Simulation summary

| formula | symmetry | case | method | atomic volume [Å³ per atom] | expt. |
|---|---|---|---|---|---|
| LaMgVO5 | #14 | - | r2SCAN | 14.2 | - |
| ThCr2Si2-type BaZn2P2 | - | - | r2SCAN | 21.3 | volume = 21.37 Å³/atom (diffraction) |
| Lu2(CN2)3 | R-3c | - | r2SCAN | 15.3 | volume = 15.13 Å³/atom (293 K, diffraction) |
| Li2MgPb | Fm-3m | - | PET-OMAD-S (machine-learned potential) | 19.1 | volume = 19.49 Å³/atom (diffraction) |
| NiAg | I41/amd | - | PBEsol | 13.5 | - |
| CsCl-type rhodium aluminide | - | - | PBE | 13.6 | - |
| NaPtAs | P63/mcm | - | r2SCAN | 21.6 | - |
| ZrVF6 | #194 | - | r2SCAN+U | 17.0 | ZrVF6 (Fm-3m): volume = 16.74 Å³/atom (diffraction) |
| GeSiC2 | R3m | +2% biaxial strain in the (0001) plane | PET-OMAD-S+D3(BJ) (machine-learned potential) | 11.7 | - |
| aluminium | - | external pressure of 3 GPa | MEAM (force field) | 16.0 | Al (Fm-3m) at ambient pressure: volume = 16.41 Å³/atom (diffraction) |
| Pt5C2O2Cl10 | #1 | - | r2SCAN+D4 | 22.8 | - |
| Na2TiCl4 | Pbam | - | r2SCAN | 22.6 | volume = 22.92 Å³/atom (diffraction) |